Simulation summary

We ran DFT (r2SCAN) on a single arsenic impurity atom in delta-dinickel silicide (remark: it replaces Si) and found that its heat of solution at saturation is 0.54 eV and its change of volume is 3.6 Å³ per solute atom.
We ran r2SCAN+rVV10 on chalcopyrite zinc germanium arsenide and found that its volume is 22.3 Å³ per atom. Experimentally, ZnGeAs2 (I-42d) has a volume of 22.40 Å³/atom (diffraction).
When an orthorhombic Ag2GeS3(110)/SiC(110) [F-43m] stack is calculated with r2SCAN+rVV10, the work of separation is 2.08 J/m², the shortest distance across is 1.81 Å and the interface dipole is 0.17 eV.
We ran DFT (r2SCAN) on TaMn [P4/nmm] and found that its largest atomic moment is 3.23 μB, its magnetisation is 0.00 T, its size of the spin polarisation at Fermi level is 0.00 % and its lead of parallel spins over the best other order is -23 meV per magnetic atom.